{"compound": "ordered Zr0.5Hf0.5N", "space_group": "P-6m2", "method": "MACE-MPA-0 (machine-learned potential)", "elastic constant C44 [GPa]": 126.8, "Poisson's ratio (Hill average)": 0.248, "longitudinal speed of sound in a polycrystal [km/s]": 6.589, "transverse speed of sound in a polycrystal [km/s]": 3.812, "elastic Debye temperature [K]": 550.9}
{"compound": "HgAl2Se4", "space_group": "I-4", "system": "in the unit cell of HgAl2S4", "method": "PET-MAD-S 1.6 (machine-learned potential)", "elastic constant C44 [GPa]": 33.86, "Poisson's ratio (Hill average)": 0.351, "longitudinal speed of sound in a polycrystal [km/s]": 4.166, "transverse speed of sound in a polycrystal [km/s]": 1.998, "elastic Debye temperature [K]": 235.9}
{"compound": "Ag", "space_group": "Fm-3m", "method": "DFT-PBEsol", "elastic constant C44 [GPa]": 53.89, "Poisson's ratio (Hill average)": 0.365, "longitudinal speed of sound in a polycrystal [km/s]": 3.942, "transverse speed of sound in a polycrystal [km/s]": 1.816, "elastic Debye temperature [K]": 238.3, "expt.": "C44 46.1 GPa (fcc, 298 K), Poisson's ratio 0.37 (fcc, 298 K), longitudinal speed of sound 3.83 km/s, transverse speed of sound 1.59 km/s (293 K, isotropic solid), Debye temperature 220 K (fcc)"}
{"compound": "Ta2VN3", "space_group": "P-6", "method": "MACE-MPA-0 (machine-learned potential)", "elastic constant C44 [GPa]": 76.63, "Poisson's ratio (Hill average)": 0.372, "longitudinal speed of sound in a polycrystal [km/s]": 5.282, "transverse speed of sound in a polycrystal [km/s]": 2.385, "elastic Debye temperature [K]": 365.8}
{"compound": "NaHg2", "space_group": "P6/mmm", "method": "PET-OMAD-S (machine-learned potential)", "elastic constant C44 [GPa]": 8.58, "Poisson's ratio (Hill average)": 0.335, "longitudinal speed of sound in a polycrystal [km/s]": 2.178, "transverse speed of sound in a polycrystal [km/s]": 1.085, "elastic Debye temperature [K]": 127.0}
{"compound": "white tin (Sn)", "method": "DFT-PBEsol", "elastic constant C44 [GPa]": 22.07, "expt.": "C44 22 GPa (single crystal, ultrasonic)"}
{"compound": "AuIn2", "space_group": "Fm-3m", "system": "P = 4 GPa", "method": "DFT-PBEsol", "elastic constant C44 [GPa]": 28.66, "Poisson's ratio (Hill average)": 0.378, "longitudinal speed of sound in a polycrystal [km/s]": 3.453, "transverse speed of sound in a polycrystal [km/s]": 1.529, "elastic Debye temperature [K]": 183.2, "expt.": "AuIn2 (Fm-3m) at ambient pressure: Debye temperature 187 K"}
{"compound": "NbAs", "space_group": "I41md", "system": "P = 5 GPa", "method": "DFT-PBEsol", "elastic constant C44 [GPa]": 96.47, "Poisson's ratio (Hill average)": 0.284, "longitudinal speed of sound in a polycrystal [km/s]": 6.322, "transverse speed of sound in a polycrystal [km/s]": 3.474, "elastic Debye temperature [K]": 451.0, "expt.": "NbAs (Weyl semimetal phase, I41md) at ambient pressure: Debye temperature 450 K (single crystal, calorimetric, thermal relaxation calorimetry)"}
{"compound": "Ti2CuAl", "space_group": "P4/mmm", "method": "PET-OMAD-S (machine-learned potential)", "elastic constant C44 [GPa]": 87.79, "Poisson's ratio (Hill average)": 0.349, "longitudinal speed of sound in a polycrystal [km/s]": 5.673, "transverse speed of sound in a polycrystal [km/s]": 2.732, "elastic Debye temperature [K]": 372.9}
{"compound": "NiH", "space_group": "Fm-3m", "method": "DFT-PBEsol", "elastic constant C44 [GPa]": 83.22, "Poisson's ratio (Hill average)": 0.346, "longitudinal speed of sound in a polycrystal [km/s]": 6.372, "transverse speed of sound in a polycrystal [km/s]": 3.091, "elastic Debye temperature [K]": 563.4, "expt.": "Debye temperature 366 K"}
{"compound": "B2 NiGa", "space_group": "Pm-3m", "method": "DFT-r2SCAN", "elastic constant C44 [GPa]": 97.72, "Drude plasma energy (mean over directions) [eV]": 7.402, "resistivity times mean free path, ρλ (mean over directions) [10⁻¹⁶ Ω m²]": 7.071, "Poisson's ratio (Hill average)": 0.372}
{"compound": "rock salt ZrC", "space_group": "Fm-3m", "method": "DFT-PBEsol", "elastic constant C44 [GPa]": 155.6, "Poisson's ratio (Hill average)": 0.209, "longitudinal speed of sound in a polycrystal [km/s]": 8.312, "transverse speed of sound in a polycrystal [km/s]": 5.043, "elastic Debye temperature [K]": 710.3, "expt.": "C44 160 GPa (roughly, at room temperature, from phonon dispersion curves), Poisson's ratio 0.19 (298 K), longitudinal speed of sound 8.24 km/s (298 K), Debye temperature 649 K (calorimetric, per gram-atom of alloy, low-temperature heat capacity)"}
{"compound": "VRuSi", "space_group": "F-43m", "method": "DFT-r2SCAN", "elastic constant C44 [GPa]": 37.93, "Drude plasma energy (mean over directions) [eV]": 4.326, "resistivity times mean free path, ρλ (mean over directions) [10⁻¹⁶ Ω m²]": 7.599, "Poisson's ratio (Hill average)": 0.420, "longitudinal speed of sound in a polycrystal [km/s]": 6.080, "transverse speed of sound in a polycrystal [km/s]": 2.253}
{"compound": "CuCd2GaS4", "space_group": "I-42m", "method": "PET-MAD-S 1.6 (machine-learned potential)", "elastic constant C44 [GPa]": 30.42, "Poisson's ratio (Hill average)": 0.352, "longitudinal speed of sound in a polycrystal [km/s]": 4.589, "transverse speed of sound in a polycrystal [km/s]": 2.192, "elastic Debye temperature [K]": 262.6}
{"compound": "cubic CdS", "space_group": "F-43m", "system": "P = 2 GPa", "method": "DFT-PBE", "elastic constant C44 [GPa]": 24.44, "Poisson's ratio (Hill average)": 0.381, "longitudinal speed of sound in a polycrystal [km/s]": 4.204, "transverse speed of sound in a polycrystal [km/s]": 1.843, "elastic Debye temperature [K]": 211.2, "expt.": "CdS (P63mc) at ambient pressure: longitudinal speed of sound 4.5 km/s (300 K); CdS (hexagonal, P63mc) at ambient pressure: Poisson's ratio 0.38 (293 K, polycrystal average from single-crystal data); CdS (hexagonal, point group 6mm, P63mc) at ambient pressure: transverse speed of sound 1800 m/s (single crystal, shear mode); CdS (wurtzite, P63mc) at ambient pressure: Debye temperature 215 K (calorimetric, low-temperature limit)"}
{"compound": "wurtzite HgS", "method": "DFT-PBEsol", "elastic constant C44 [GPa]": 13.19, "Poisson's ratio (Hill average)": 0.379, "longitudinal speed of sound in a polycrystal [km/s]": 3.264, "transverse speed of sound in a polycrystal [km/s]": 1.440, "elastic Debye temperature [K]": 164.3, "expt.": "HgS (cinnabar, P3121): longitudinal speed of sound 2.4 km/s, transverse speed of sound 1.27 km/s; HgS (phase not stated): Debye temperature 152 K (calorimetric, extrapolated to 0 K)"}
{"compound": "half-Heusler ScPdSb", "space_group": "F-43m", "method": "DFT-r2SCAN", "elastic constant C44 [GPa]": 60.58, "Poisson's ratio (Hill average)": 0.298, "longitudinal speed of sound in a polycrystal [km/s]": 4.994, "transverse speed of sound in a polycrystal [km/s]": 2.680, "elastic Debye temperature [K]": 321.4}
{"compound": "TiTaNbAl5", "space_group": "P4/mmm", "method": "PET-OMAD-S (machine-learned potential)", "elastic constant C44 [GPa]": 89.10, "Poisson's ratio (Hill average)": 0.255}
{"compound": "VNbCN", "space_group": "P3m1", "method": "PET-MAD-S 1.6 (machine-learned potential)", "elastic constant C44 [GPa]": 139.7, "Poisson's ratio (Hill average)": 0.235, "longitudinal speed of sound in a polycrystal [km/s]": 8.329, "transverse speed of sound in a polycrystal [km/s]": 4.903, "elastic Debye temperature [K]": 754.4}
{"compound": "SrZnSbF", "space_group": "P4/nmm", "method": "DFT-PBEsol", "elastic constant C44 [GPa]": 2.79, "Poisson's ratio (Hill average)": 0.403}
{"compound": "ferroelectric LiNbO3", "method": "PET-OMAD-S (machine-learned potential)", "elastic constant C44 [GPa]": 60.85, "Poisson's ratio (Hill average)": 0.243, "longitudinal speed of sound in a polycrystal [km/s]": 6.566, "transverse speed of sound in a polycrystal [km/s]": 3.826, "elastic Debye temperature [K]": 576.7, "expt.": "C44 60.2 GPa, Poisson's ratio 0.258 (trigonal, single crystal, 293 K, Hill average of single-crystal constants, adiabatic, resonance), longitudinal speed of sound 7.4 km/s, transverse speed of sound 3.777 km/s (trigonal, single crystal, 293 K, Hill average of single-crystal constants, adiabatic, resonance), Debye temperature 571 K (single crystal, from elastic constants, niobium-rich crystal, from measured elastic constants)"}
{"compound": "collapsed tetragonal CaFe2As2", "space_group": "I4/mmm", "method": "PET-OMAD-S (machine-learned potential)", "elastic constant C44 [GPa]": 59.56, "Poisson's ratio (Hill average)": 0.233, "longitudinal speed of sound in a polycrystal [km/s]": 5.306, "transverse speed of sound in a polycrystal [km/s]": 3.130, "elastic Debye temperature [K]": 411.5, "expt.": "Debye temperature 267 K (single crystal, calorimetric, relaxation calorimetry)"}
{"compound": "MgGeO2", "space_group": "R-3m", "method": "SevenNet-0 (machine-learned potential)", "elastic constant C44 [GPa]": 23.45, "Poisson's ratio (Hill average)": 0.361, "longitudinal speed of sound in a polycrystal [km/s]": 6.309, "transverse speed of sound in a polycrystal [km/s]": 2.942, "elastic Debye temperature [K]": 441.8}
{"compound": "rutile-type SiO2", "method": "DFT-PBEsol", "elastic constant C44 [GPa]": 239.3, "highest zone-centre vibration of the computed cell [cm⁻¹]": 926.2, "Poisson's ratio (Hill average)": 0.210, "longitudinal speed of sound in a polycrystal [km/s]": 11.63, "transverse speed of sound in a polycrystal [km/s]": 7.042, "elastic Debye temperature [K]": 1165, "expt.": "C44 252 GPa (stishovite (rutile structure), 298 K), Poisson's ratio 0.217 (single crystal, Hill average of measured single-crystal constants), longitudinal speed of sound 11.78 km/s (stishovite, polycrystal, 298 K, ultrasonic interferometry), transverse speed of sound 7.16 km/s (stishovite, 300 K), Debye temperature 1183 K (single crystal, from elastic constants, mean sound speed from measured single-crystal elastic constants)"}
{"compound": "TiMoC", "space_group": "P3m1", "method": "PET-OMat-S (machine-learned potential)", "remark": "doubtful: the cell is unstable against strain in DFT", "elastic constant C44 [GPa]": 63.94, "Poisson's ratio (Hill average)": 0.326, "longitudinal speed of sound in a polycrystal [km/s]": 6.918, "transverse speed of sound in a polycrystal [km/s]": 3.516, "elastic Debye temperature [K]": 503.0}
{"compound": "ordered In0.5Al0.5N", "space_group": "R-3m", "system": "in the unit cell of ScAlN2", "method": "PET-OMAD-S (machine-learned potential)", "elastic constant C44 [GPa]": 150.9, "Poisson's ratio (Hill average)": 0.273, "longitudinal speed of sound in a polycrystal [km/s]": 8.457, "transverse speed of sound in a polycrystal [km/s]": 4.727, "elastic Debye temperature [K]": 733.8}
{"compound": "Ga3AlSb4", "space_group": "P-4m2", "method": "PET-OMAD-S (machine-learned potential)", "elastic constant C44 [GPa]": 35.57, "Poisson's ratio (Hill average)": 0.265, "Vickers hardness (empirical estimate) [GPa]": 4.065, "longitudinal speed of sound in a polycrystal [km/s]": 4.008, "transverse speed of sound in a polycrystal [km/s]": 2.267, "elastic Debye temperature [K]": 245.3}
{"compound": "AgCuRu", "space_group": "P3m1", "method": "PET-OMat-S (machine-learned potential)", "elastic constant C44 [GPa]": 44.82, "Poisson's ratio (Hill average)": 0.336, "longitudinal speed of sound in a polycrystal [km/s]": 4.818, "transverse speed of sound in a polycrystal [km/s]": 2.397, "elastic Debye temperature [K]": 328.6}
{"compound": "zinc-blende BP", "space_group": "F-43m", "system": "at 5 GPa", "method": "DFT-PBEsol", "elastic constant C44 [GPa]": 197.4, "Poisson's ratio (Hill average)": 0.152, "longitudinal speed of sound in a polycrystal [km/s]": 11.58, "transverse speed of sound in a polycrystal [km/s]": 7.415, "elastic Debye temperature [K]": 1083, "expt.": "BP (F-43m) at ambient pressure: Poisson's ratio 0.19, Debye temperature 985 K; BP (zincblende, F-43m) at ambient pressure: C44 160 GPa (298 K, Brillouin scattering)"}
{"compound": "CsCl-type CaPd", "space_group": "Pm-3m", "method": "DFT-r2SCAN", "elastic constant C44 [GPa]": 26.85, "Drude plasma energy (mean over directions) [eV]": 4.801, "resistivity times mean free path, ρλ (mean over directions) [10⁻¹⁶ Ω m²]": 17.16, "Poisson's ratio (Hill average)": 0.341, "longitudinal speed of sound in a polycrystal [km/s]": 3.981, "transverse speed of sound in a polycrystal [km/s]": 1.956}
{"compound": "Mg2SnHfO6", "space_group": "R3", "method": "MACE-MPA-0 (machine-learned potential)", "elastic constant C44 [GPa]": 67.54, "Poisson's ratio (Hill average)": 0.284, "longitudinal speed of sound in a polycrystal [km/s]": 6.321, "transverse speed of sound in a polycrystal [km/s]": 3.472, "elastic Debye temperature [K]": 506.6}
{"compound": "CdBeSSe", "space_group": "R3m", "method": "PET-OMAD-S (machine-learned potential)", "elastic constant C44 [GPa]": 22.95, "Poisson's ratio (Hill average)": 0.317, "longitudinal speed of sound in a polycrystal [km/s]": 4.625, "transverse speed of sound in a polycrystal [km/s]": 2.395, "elastic Debye temperature [K]": 291.0}